Simulation summary

Crystal  Symmetry  Functional  Result  experiment
ferric titanate  No. 63  r²SCAN+U  B/G 2.60; speed of sound (longitudinal) 8.12 km s⁻¹; speed of sound (transverse waves) 4.09 km s⁻¹; Debye sound velocity vD 4.59 km s⁻¹; Debye temperature (ΘD) 606 K; minimum lattice contribution to the thermal conductivity 1.8 W/m-K  -
LaNiZn2  No. 63  r2SCAN  compression modulus 78 GPa  -
CuScSnTeSe2  No. 63  r2SCAN  EFG tensor eigenvalue Vzz for Se 6.82 ×10²¹ V/m²; (Vxx − Vyy)/Vzz at the Se site 0.79  -
tantalum hemicarbide  No. 62  r2SCAN  calculated band gap in the presence of spin-orbit coupling 0.00 eV  Ta2C (hexagonal L'3 type, P63/mmc): band gap 0 eV (a metal, no gap)
Pd2Au  No. 139  r2SCAN  resistivity–mean free path product along the worst axis 9.20 ×10⁻¹⁶ Ω m²  -
CaMgSn  P4/nmm  r2SCAN  one-dimensional rms displacement of Ca atoms at 0 K 0.057 Å; one-dimensional rms displacement of Mg atoms at 0 K 0.060 Å; one-dimensional rms displacement of Sn atoms at 0 K 0.040 Å  -
α-zinc diphosphide  No. 96  r2SCAN  average static dielectric constant 9.9; average polar optical phonon (POP) energy 33 meV; mean energy of the phonon modes ⟨Eph⟩ 33 meV  ZnP2 (P21/c): static permittivity 9.1 (along a)
Na2NiRh2Se6  C2/m  HSE06  calculated bandgap energy 0.8 eV  -
Sc2Zr3Zn2  R3m  r2SCAN  compression modulus 85 GPa  -
Be5PtTe6  P42/mmc  r2SCAN  volume 23 Å³ per atom  -
Cu2HgSiSeS3  No. 8  HSE06  bulk modulus calculated with the HSE06 hybrid functional 70 GPa; shear modulus calculated with the HSE06 hybrid functional 29 GPa; Young's modulus calculated with HSE06 77.5 GPa  -
Ca5ScAg6  No. 65  r2SCAN  average Bader volume of Ca 15.0 Å³; average Bader volume of Sc 13.2 Å³; average Bader volume of Ag 33.4 Å³  -